KTcAgH9 (Amm2) was studied in r2SCAN, where its volumetric mass density equals 3.44 g/cm^3, its energy above the convex hull of competing phases equals 43 meV per atom and its cohesive energy equals 2.69 eV/atom.

hexagonal KW3O9 (P6/mmm, hexagonal) was studied in r2SCAN, where its root-mean-square Fermi speed ⟨v_F²⟩^(1/2) equals 8.06 10⁵ m/s.

Within r2SCAN, Rb2PO3F (Pnma, orthorhombic) is found to have a formation energy from the elements of -2.6 eV/atom.

Within the RPA on formation and cohesion (on PBEsol's orbitals), Pd5In4 (P-3m1, trigonal) (remark: from fcc In) is found to have a formation energy from exact exchange plus RPA correlation (EXX+RPA) of -0.55 eV/atom.

Within PBEsol, Si2N2O (Cmc21) (at 8 GPa) is found to have a V/N of 11 Å³ per atom. Experiment gives Si2N2O (Cmc21) at ambient pressure a volume of 11.81 Å³/atom (diffraction).

Within r2SCAN+rVV10, Ba3Ge4C2 (Ibam, orthorhombic) is found to have a volumetric mass density of 4.98 g/cm^3, an energy above the convex hull of competing phases of 68 meV per atom and a cohesive energy of 4.74 eV/atom.

Within r2SCAN linear response, mean field, LuMoI2Cl4 (Pmma, orthorhombic) (transition: Néel) is found to have a linear-response MFA antiferromagnetic transition temperature T_N of 495 K.

Ta4GeAs3 (P-6m2, hexagonal) was studied in r2SCAN, where its formation energy from the elements equals -0.5 eV/atom.

Within r2SCAN, RbSbTe2 (R-3m) is found to have a V/N of 38 Å³ per atom.

Within r2SCAN, SiP2 (P-42m) is found to have a formation energy from the elements of 0.0 eV/atom.

InGa2P3 (I-4m2, tetragonal) was studied in PET-OMAD-S (machine-learned potential), where its K_0 equals 72 GPa.

Within PBE, Ag2BaSe2 (P-3m1, trigonal) is found to have a total magnetic moment per atom of 0.0 μB/atom.

KTcO3 (Pm-3m, cubic) (wavelength: 633, thickness: 20) was studied in PBEsol, from the optical spectrum, where its free-carrier plasma frequency ω_p equals 5.61 eV.

BaNi2GaSi (I4mm, tetragonal) was studied in RPBE, where its DOS within ~0.2 eV of E_F equals 0.506 states/eV per atom.

Within r2SCAN+rVV10, Tl3BiTe3 (Cc) is found to have a total magnetic moment per atom of 0.0 μB/atom.

Hf5Zr4B2C8 (R-3m, rhombohedral) was studied in r2SCAN, where its volumetric mass density equals 9.74 g/cm^3, its energy above the convex hull of competing phases equals 18 meV per atom, its cohesive energy equals 7.77 eV/atom and its density of states at the Fermi level equals 0.17 per eV per atom.

face-centered tetragonal In (+1% biaxial strain parallel to (110)) was studied in PBE+D4, where its DOS within ~0.2 eV of E_F equals 0.446 states/eV per atom, its ⟨v_F⟩ equals 14.96 10⁵ m/s, its ħω_p (directional average) equals 10.41 eV, its orientation-averaged ρλ product equals 7.266 10⁻¹⁶ Ω m² and its average in-plane stress (tensile positive) equals 0.360 GPa. When unstrained In (I4/mmm) is measured, the plasma energy is 10.9 eV (unrestricted Drude plus two-Lorentz fit).

chalcopyrite ZnGeP2 (I-42d) was studied in r2SCAN (remark: without LO-TO splitting), where its top zone-centre optical mode equals 394 cm⁻¹. As measured, it has a highest zone-centre phonon of 399 cm⁻¹ (optical phonon spectroscopy).

Within PBEsol, Hf2TcAl (Fm-3m, cubic) is found to have an electrical resistivity at 300 K of 41 micro-ohm cm.

Within PBEsol, BaGaSn (P63/mmc, hexagonal) is found to have a formation energy from the elements of -0.6 eV/atom.

CaRh6As4 (R-3m) was studied in r2SCAN, where its volumetric mass density equals 9.22 g/cm^3, its energy above the convex hull of competing phases equals 224 meV per atom, its cohesive energy equals 4.69 eV/atom and its density of states at the Fermi level equals 0.12 per eV per atom.

ZrTi2Hf2N5 (R3m, rhombohedral) was studied in PET-MAD-S 1.6 (machine-learned potential), where its formation energy from the elements equals -1.9 eV/atom.

Within PBEsol, hcp Y (at a pressure of 4.5 GPa) is found to have a basal-plane ρλ of 12.19 10⁻¹⁶ Ω m² and a c-axis resistivity scaling figure of merit (ρ_0λ) of 5.446 10⁻¹⁶ Ω m².

CaCd2P2 (P-3m1, trigonal) was studied in PBE, where its calculated direct band gap equals 0.972 eV. In experiments on it, the band gap is 1.58 eV (powder, photoluminescence).